Simulation summary

Calculations on Li3Ni2PdO6 [C2/m, no. 12] with DFT-HSE06 yield a theoretical direct gap Eg^dir of 0.23 eV. Calculations on Sc4C2SeS [P-6m2] with DFT-HSE06 yield a theoretical direct gap Eg^dir of 1.30 eV and a theoretical E_gap with SO coupling of 0.00 eV. Calculations on K3SiF7 [P4/mbm, no. 127] with GW (G₀W₀@r2SCAN) yield a theoretical direct gap Eg^dir of 11.06 eV, a quasiparticle weight at the valence band maximum of 0.81 and a quasi-particle pole strength at the conduction band bottom of 0.91. Calculations on Pt2In2O7 [Fd-3m] with GW (G₀W₀@r2SCAN) yield a theoretical direct gap Eg^dir of 3.63 eV, a quasiparticle weight at the valence band maximum of 0.76, a quasi-particle pole strength at the conduction band bottom of 0.81, a theoretical E_gap with SO coupling of 3.42 eV and a theoretical spin-orbit-corrected direct band-gap energy of 3.42 eV. With DFT-r2SCAN, we obtain for Li3Lu(BO3)2 [P2_1/c, no. 14] a theoretical direct gap Eg^dir of 5.64 eV. Experimentally, GaAlO3 (alloy, R-3c) has a band gap of 6.45 eV (film, XPS energy-loss onset). Calculations on beta-GaAlO3 with DFT-HSE06 yield a theoretical direct gap Eg^dir of 5.22 eV, a theoretical E_gap with SO coupling of 5.15 eV, a crystal density of 4.89 g/cc and an E_compound − E_competing phases of 1 meV atom⁻¹. Calculations on IrAsSe [Pca2_1, no. 29] with GW (G₀W₀@r2SCAN) yield a theoretical direct gap Eg^dir of 2.46 eV, a quasiparticle weight at the valence band maximum of 0.79, a quasi-particle pole strength at the conduction band bottom of 0.79, a theoretical E_gap with SO coupling of 1.72 eV and a theoretical spin-orbit-corrected direct band-gap energy of 2.35 eV. With DFT-HSE06, we obtain for FeRhF6 [R-3, no. 148] a theoretical direct gap Eg^dir of 3.16 eV. With r2SCANh, we obtain for CrRhO3 [R-3, no. 148] a theoretical direct gap Eg^dir of 3.03 eV, a crystal density of 6.70 g/cc and an E_compound − E_competing phases of 26 meV atom⁻¹. With r2SCAN+rVV10, we obtain for Pb3Te2I2 [C2/m, no. 12] a theoretical direct gap Eg^dir of 1.49 eV and a theoretical E_gap with SO coupling of 0.60 eV. Calculations on Ba5Zr2N6 [P-1, no. 2] with DFT-r2SCAN yield a theoretical direct gap Eg^dir of 1.94 eV. With DFT-HSE06, we obtain for C10H9O3N2Cl·H2O [P1, no. 1] a theoretical direct gap Eg^dir of 3.78 eV and a theoretical E_gap with SO coupling of 3.78 eV.